Calculated properties

Formula; Space group; Functional; Remark; Result; experiment
CaLaAlO₄; No. 107; PBEsol, Reuss's bound at 300 K; -; Reuss bulk modulus at 300 K by PBEsol 158 GPa; -
Ba₂LaSbO₆; No. 12; MACE-MPA-0 (machine-learned potential); without LO-TO splitting; highest zone-center phonon 682 cm⁻¹; -
Li₃SbO₄; No. 13; r²SCAN; -; "shear modulus 64.1 GPa; Young's modulus 158 GPa"; -
KNaP₂O₆; No. 1; r2SCAN+rVV10; -; "density 2.57 g/cm³; energy above competing phases 30 meV/atom; cohesive energy 5.06 eV/atom"; -
Hf₂NbCN₂; No. 107; PET-OMAD-S (machine-learned potential); -; lowest optical phonon at the zone centre (negative if imaginary) 122.3 cm⁻¹; -
LiInSe2; Pna21; r²SCAN; -; "electronic permittivity 5.27; lowest optical vibration at Γ 44 cm⁻¹; highest vibration at Γ, with the longitudinal shift 355 cm⁻¹; mean frequency of the polar vibrations 151 cm⁻¹"; -
KMoF₃; No. 140; r²SCAN; -; "density 3.50 g/cm³; energy above competing phases 417 meV/atom; cohesive energy 4.06 eV/atom"; -
LuGeF₇; No. 14; HSE06; -; theoretical band gap 8.37 eV; -
Rb₂Mn₃Se₄; No. 72; PBE; -; volume 27.6 Å³ per atom; -
YSe₂; No. 14; r²SCAN; -; "density 5.88 g/cm³; energy above competing phases 24 meV/atom; cohesive energy 4.87 eV/atom"; -
Lu₃Pd₂PtP₃; No. 38; r²SCAN; -; "density 11.09 g/cm³; energy above competing phases 40 meV/atom; cohesive energy 5.44 eV/atom; states at Fermi level 0.10 per eV per atom"; -
rocksalt TaC; -; r²SCAN; -; "Drude plasma energy (mean over directions) 8.443 eV; resistivity times mean free path, ρλ (mean over directions) 6.991 10⁻¹⁶ Ω m²"; plasma energy 7.9 eV (fit to optical phase data)
Mg(ClO₂)₂; No. 5; r²SCAN; -; magnetic moment 0.00 μB per atom; -
Sb₂SI; No. 166; rev-vdW-DF2; -; "density 5.37 g/cm³; energy above competing phases 61 meV/atom; states at Fermi level 0.02 per eV per atom"; -
CuGa₂O₄; No. 141; r2SCAN+rVV10; -; "density 6.26 g/cm³; energy above competing phases 64 meV/atom; cohesive energy 4.78 eV/atom"; CuGa2O4 (spinel, Fd-3m): density 6.17 g/cm³ (X-ray density)
Np₂Ir₃Pb; No. 194; r²SCAN; -; magnetic moment 0.00 μB per atom; -